Calculated properties

compound & space group & method & result & expt. \\
\hline
CaTi2O(PO4)2 & Pnma & HSE06 hybrid DFT & maximum absolute site-projected moment within Ti spheres 0.72 μB & - \\
tavorite lithium cobalt fluorosulfate & - & HSE06 hybrid DFT & maximum absolute site-projected moment within Co spheres 2.63 μB & - \\
Ni$_{5}$(TeO$_{3}$)$_{4}$Cl$_{2}$ & #15 & HSE06 hybrid DFT & maximum absolute site-projected moment within Ni spheres 1.71 μB & - \\
C$_{12}$H$_{8}$CuN$_{4}$S$_{2}$ & #15 & HSE06 hybrid DFT & maximum absolute site-projected moment within Cu spheres 0.74 μB & - \\
BaMn(SO4)2 & P321 & HSE06 hybrid DFT & maximum absolute site-projected moment within Mn spheres 4.31 μB & - \\
In$_2$MoO$_8$U & Cmmm & HSE06 hybrid DFT & maximum absolute site-projected moment within Mo spheres 1.04 μB & - \\
potassium strontium iridium oxide (KSr$_{3}$IrO$_{6}$) & #167 & HSE06 hybrid DFT & maximum absolute site-projected moment within Ir spheres 0.93 μB & - \\
CuSn(SO$_{4}$)$_{2}$ & #2 & HSE06 hybrid DFT & maximum absolute site-projected moment within Cu spheres 0.81 μB & - \\
double perovskite La$_{2}$MgIrO$_{6}$ & - & HSE06 hybrid DFT & maximum absolute site-projected moment within Ir spheres 0.51 μB & ordered moment = 0.6 μB (for Ir, new refinement of earlier neutron powder data) \\
Sr8Rh3TaO16 & I-4 & HSE06 hybrid DFT & maximum absolute site-projected moment within Rh spheres 0.56 μB; maximum absolute site-projected moment within O spheres 0.10 μB & - \\
rubidium lanthanum fluoride (Rb$_{3}$LaF$_{7}$) & #8 & HSE06 hybrid DFT & maximum absolute site-projected moment within F spheres 0.28 μB & - \\
Cs2Ni2RhS4 & Fmmm & HSE06 hybrid DFT & maximum absolute site-projected moment within Rh spheres 0.67 μB & - \\
barium indium hafnium oxide (Ba$_{2}$InHfO$_{6}$) & #225 & HSE06 hybrid DFT & maximum absolute site-projected moment within O spheres 0.18 μB & - \\
Rb$_{2}$MoBrCl$_{6}$ & #1 & HSE06 hybrid DFT & maximum absolute site-projected moment within Mo spheres 1.12 μB; maximum absolute site-projected moment within Br spheres 0.34 μB; maximum absolute site-projected moment within Cl spheres 0.18 μB & - \\
CsMnBr$_{2}$Cl & #123 & HSE06 hybrid DFT & maximum absolute site-projected moment within Mn spheres 4.47 μB & - \\
barium copper niobate & #12 & HSE06 hybrid DFT & maximum absolute site-projected moment within Cu spheres 0.78 μB & - \\
AgMn(PO$_{4}$)$_{2}$ & #12 & HSE06 hybrid DFT & maximum absolute site-projected moment within Mn spheres 2.60 μB; maximum absolute site-projected moment within Ag spheres 0.55 μB & - \\
CaCo(PO$_{4}$)$_{2}$ & #12 & HSE06 hybrid DFT & maximum absolute site-projected moment within Co spheres 3.03 μB; maximum absolute site-projected moment within O spheres 0.23 μB & - \\
Li2FeO2 & C2/m & HSE06 hybrid DFT & maximum absolute site-projected moment within Fe spheres 3.38 μB; maximum absolute site-projected moment within O spheres 0.12 μB & - \\
potassium iron iridium oxide (K$_{2}$FeIrO$_{6}$) & #225 & HSE06 hybrid DFT & maximum absolute site-projected moment within Fe spheres 3.97 μB; maximum absolute site-projected moment within Ir spheres 0.72 μB; maximum absolute site-projected moment within O spheres 0.24 μB & - \\
strontium silver fluoride (SrAg$_{2}$F$_{11}$) & #140 & HSE06 hybrid DFT & maximum absolute site-projected moment within F spheres 0.40 μB; maximum absolute site-projected moment within Ag spheres 0.12 μB & - \\
strontium tantalum oxide (Sr$_{3}$TaO$_{6}$) & #12 & HSE06 hybrid DFT & maximum absolute site-projected moment within O spheres 0.29 μB & - \\
CsCe(CO$_{3}$)$_{2}$ & #15 & HSE06 hybrid DFT & maximum absolute site-projected moment within Ce spheres 0.95 μB & - \\
K2PaIrO6 & Fm-3m & HSE06 hybrid DFT & maximum absolute site-projected moment within Ir spheres 0.90 μB & - \\